DFT results

At the DFT (r2SCAN) level, DyRu2SiC in Cmcm, No. 63 shows an elastic stiffness C11 of 252 GPa, an elastic stiffness C12 of 156 GPa, an elastic stiffness C13 of 142 GPa, an elastic stiffness C22 of 367 GPa, an elastic stiffness C23 of 131 GPa and an elastic stiffness C33 of 325 GPa.
According to DFT (r2SCAN), Tm2Fe2Si2C in C2/m, No. 12 has a Tm-5d N(EF) per eV per Tm atom of 0.32, a Fe-3d N(EF) per eV per Fe atom of 0.58, a Si-3p N(EF) per eV per Si atom of 0.15 and a C-2p N(EF) per eV per C atom of 0.10.
At the r2SCAN with HSE06 band edges level, O_{i} in scheelite LuNbO4 in I4_1/a, No. 88 (defect formation energy minimized over growth conditions) shows a formation energy at the VBM for charge state +2 of 1.06 eV, a formation energy at the VBM for charge state +1 of 1.86 eV, a formation energy at the VBM for charge state 0 of 2.85 eV, a formation energy at the VBM for charge state -1 of 5.51 eV and a formation energy at the VBM for charge state -2 of 7.94 eV.
According to r2SCAN with HSE06 band edges, Zn on Pd's site in Sr3ZnPdO6 in R-3c (in the growth that favours it most) has a formation energy at the VBM for charge state -2 of 5.24 eV.
At the r2SCAN+rVV10 level, PtAgSb6 in C2/m, No. 12 shows a Sb 5p orbital occupancy per atom of 3.3 and a DOS-weighted average of E − EF over occupied Sb 5p states of -3.46 eV.
At the DFT (r2SCAN) level, La3RuPt2Sn3 in P-62m, No. 189 shows a mean atomic volume of 23.6 Å3/atom.
According to DFT (r2SCAN), Zr3Fe3GaGe2(11-21) in P-62m, No. 189 (terminated by 2 Ge over 2 Zr and, on the other side, terminated by FeGa over Zr) has a mean surface energy γ of 1.78 J m-2 and a directionally averaged mean tensile surface stress f of 1.6 N/m.
At the DFT (r2SCAN) level, Ca2InRuO6 in P21/c (at 600 K) shows a κL of 2.7 W/m-K, an isotopically pure lattice thermal conductivity of 2.7 W/m-K, a lattice thermal conductivity of a polycrystal with 100 nm grains of 2.3 W/m-K, a phononic thermal diffusivity of 0.85 mm²/s, a volumetric heat capacity at constant volume of 3.20 MJ/(m³ K) and a heat-capacity-weighted mean anharmonic linewidth relative to frequency (%) of 5.3.
At the DFT (r2SCAN) level, v_{Pd}^{×} in SrPdSi3 in I4mm, No. 107 (Pd-rich) shows a formation energy before geometry optimization of 3.13 eV.
According to DFT (r2SCAN), SrNb2O6 in Pmma, No. 51 has a harmonic mean of the directional hole effective masses of 2.155 m₀ and a median optical transition energy of 6.533 eV.
In the lab, CuAlO2 (R-3m) shows a static permittivity of 5.5 (single crystal, along c, polarized infrared reflectance). At the DFT (PBEsol) level, 2H delafossite CuAlO2 shows a static dielectric constant ε0 of 9.6.
At the HSEsol level, Sc2AlN3 in P-3m1 (-1.5% biaxial strain in the (0001) plane) shows a calculated VBM–CBM gap of 1.32 eV.
According to DFT (PBEsol), Ru2CoPt4Cu in P4/mmm, No. 123 (-1.5% (001) biaxial strain) (remark: doubtful) has an E_MCA (positive: easy axis, negative: easy plane) of -0.118 meV/atom.
At the r2SCAN+rVV10 with HSE06 band edges level, Nb on Hf's site in HfI4 in C2/c (remark: further charges may be stable) shows a ZPL position for electron capture by a center of charge +1 of 1.91 eV, a reorganization energy for electron capture by the q = +1 defect of 0.19 eV, an avg. phonon energy (e⁻ capture at q = +1) of 19 meV, a lower-bound estimate of the Huang–Rhys parameter S for electron trapping in charge state +1 of 10.3, a configuration-coordinate crossing-point barrier for electron capture by the +1 charge state of 3.83 eV and a PL peak position for radiative electron capture by the +1 charge state of 1.71 eV.
According to DFT (PBEsol), Ga2BP3 in Cmc2_1, No. 36 has a conduction-band effective mass of 0.30 m₀.
According to EAM (force field), AgPt in P4/nmm, No. 129 (4/4 SL) has a mean atomic volume of 15.9 Å3/atom.